Simulation summary

r2SCAN gives orthorhombic UMoC2 (Pnma) a net moment of 0.0 μB per atom.
r2SCAN predicts that Rh3Pt3B2 (Cmcm) has a width of hyperbolic range of 0.00 eV and a mean interband ε2 from 800 to 2500 nm of 59.
r2SCAN gives the (001) surface plane of monoclinic Sr3Ta2O8 (C2/c) (terminated by half a layer of Sr, with O beneath, from the bulk band edges) a surface ionization energy of 5.4 eV.
PBEsol+DMFT gives tetragonal MoB (uniaxial strain ∥ [001]: -4.5%) a largest lasting moment of a d shell in the paramagnet of 0.044 μB, a largest instantaneous moment of a d shell of 1.713 μB and a mass enhancement of the quasiparticles of 1.079.
r²SCAN+U gives CuMn2(PO4)2 (P-1) (at 300 K) a lattice thermal conductivity of 7.0 W/(m K), an isotopically pure lattice thermal conductivity of 7.0 W/(m K), a lattice thermal conductivity in 100 nm grains of 4.6 W/(m K), a lattice thermal diffusivity of 2.9 mm²/s, an isochoric heat capacity of 2.39 MJ/(m³ K) and a heat capacity weighted anharmonic linewidth percent of frequency of 1.8.
r²SCAN+rVV10 predicts that tetragonal CsBaPaS4 (I4mm) has an energy above hull of 32 meV/atom, a cohesive energy of 5.16 eV/atom, a density of 4.67 g/cm³ and a formation energy with spin-orbit coupling of -2.001 eV/atom.
revTPSS predicts that tetragonal ordered Hf0.5Ti2.5Sn2 (P4/m) (ε_biax = -0.75% in the (001) plane) has a density of states within about 0.2 eV of the Fermi level of 0.902 states/eV per atom.
r²SCAN+rVV10 with HSE06 band edges predicts that NbN (10-12) (P-6m2)/ZnIn2Se4 (001) (I-4), fit 4 (remark: this method failed a lab check: a barrier's change between two metals on one substrate) has an electron barrier of 0.604 eV and a hole barrier of 1.21 eV.
r²SCAN+rVV10 predicts that tetragonal AgSn4Te5 (I4/mmm) has a bulk modulus of 49 GPa.
r²SCAN+U+rVV10 predicts that T′-Pr2CuO4 (remark: 4f moments left out) has a largest atomic moment of 0.56 μB, a magnetisation of 0.00 T and a lead of parallel spins over the best other order of -157 meV per magnetic atom. Experiment gives it an ordered moment of 0.4 μB (for Cu, neutron diffraction).
r²SCAN+rVV10 shifted to the HSE06 gap predicts that triclinic C11H15N5O2 (P-1) has a refractive index at long wavelengths of 1.72, an electronic permittivity of 2.97, a refractive index at 589 nm of 1.76, a birefringence at long wavelengths of 0.310, a birefringence at 589 nm of 0.358 and a Abbe number of 25.
HSE06 predicts that monoclinic K(NH3)2Cl (C2/c) has a calculated band gap of 6.0 eV.
r2SCAN predicts that monoclinic Hf2ZrSe5S (Cm) (remark: doubtful) has a static permittivity of 37.
GW (G₀W₀@r²SCAN) predicts that KNbS2 (P63/mmc) has a calculated least direct gap of 1.75 eV, a quasiparticle weight at valence top of 0.74, a quasiparticle weight at conduction bottom of 0.76, a calculated band gap with spin-orbit coupling of 1.37 eV and a calculated least direct gap with spin-orbit coupling of 1.69 eV.
HSE06 gives orthorhombic La4NiCl5 (Immm) a calculated band gap of 0.0 eV.
PBEsol+DMFT predicts that Pt5NiSnSi2 (I-4m2) has a calculated band gap of 0.0 eV.
PBEsol gives trigonal La2YO3 (P-3m1) (ε_biax = +1.2% in the (0001) plane) a lowest optical phonon at the zone centre (negative if imaginary) of 107.4 cm⁻¹.
r²SCAN+U predicts that fresnoite-type Rb2V3O8 (T = 300 K) has a frequency below which heat is carried in 100 nm grains (50%) of 156 cm-1 and a frequency below which heat is carried in 100 nm grains (90%) of 375 cm-1.
PBEsol predicts that Au5CoNi2 (I4/mmm) (on the lattice of Ir5CoNi2) (remark: doubtful) has a density of states within about 0.2 eV of the Fermi level of 0.911 states/eV per atom.
r2SCAN predicts that monoclinic K2SbB3O8 (P21/c) has a gap slope with pressure of 69.4 meV/GPa, a calculated gap slope with log volume of -3.71 eV, a calculated least direct gap slope with log volume of -3.06 eV and a hydrostatic bulk modulus of 53.5 GPa.
r2SCAN predicts that orthorhombic Mg2GeSe4 (Pnma) has a rms displacement along one axis at 0 K (Mg) of 0.063 Å, a rms displacement along one axis at 0 K (Ge) of 0.041 Å and a rms displacement along one axis at 0 K (Se) of 0.044 Å.
r²SCAN with spin–orbit coupling predicts that valence-band holes in rhombohedral CdGaPS (R3m) has a highest power factor over relaxation time (with a coefficient of at least 100 microvolt per K, 600 K) of 27 ×10¹⁰ W/(m K² s).
r²SCAN+rVV10 predicts that LaBi3Te6 (P21/m) has an energy of formation of -0.6 eV per atom.
r2SCAN predicts that triclinic Y2Mn17C2 (P1) has an electrons per atom (filled shells, Y 4d) of 2.3, a band centre from the Fermi level (filled shells, Y 4d) of -2.32 eV, an electrons per atom (filled shells, Mn 3d) of 5.6, a band centre from the Fermi level (filled shells, Mn 3d) of -3.02 eV, an electrons per atom (filled shells, C 2p) of 3.6 and a band centre from the Fermi level (filled shells, C 2p) of -4.06 eV.
r2SCAN gives orthorhombic Cu8Ag (Immm) a net moment of 0.0 μB per atom.
HSE06 with spin–orbit coupling predicts that electron transport in orthorhombic Ag2SiTe3 (Cmc21) has a highest power factor over relaxation time (300 K) of 11 ×10¹⁰ W/(m K² s), a highest power factor over relaxation time (600 K) of 25 ×10¹⁰ W/(m K² s) and a highest power factor over relaxation time (900 K) of 32 ×10¹⁰ W/(m K² s).
r2SCAN gives Sc6Ni2Ru (Immm) an energy of formation of -0.4 eV per atom.
r²SCAN+U gives monoclinic CoTi2O2(PO4)2 (P21/c) (T = 300 K) a lattice thermal conductivity within one 100 nm grain (a) of 3.8 W/(m K), a lattice thermal conductivity within one 100 nm grain (b) of 3.3 W/(m K) and a lattice thermal conductivity within one 100 nm grain (c) of 3.6 W/(m K).
r2SCAN gives monoclinic Al2CN (Pm) an energy of formation of -0.5 eV per atom.
PBEsol gives orthorhombic VW2MoSi8 (Pmmm) a bulk modulus of 217 GPa.
r2SCAN predicts that tetragonal Ba3Sc2O5Se (P4/mmm) has an electron Frohlich coupling of 2.46, an electron polaron binding of 120 meV, an electron polaron mass of 1.0 m_e and a mean longitudinal polar phonon of 47 meV.
r2SCAN gives the (101) surface plane of orthorhombic YRhGa (Pnma) (YRh-terminated, with Y beneath) an outer atoms move out from slab middle (Rh) of -0.91 Å and an outer atoms move out from slab middle (Y) of -0.28 Å.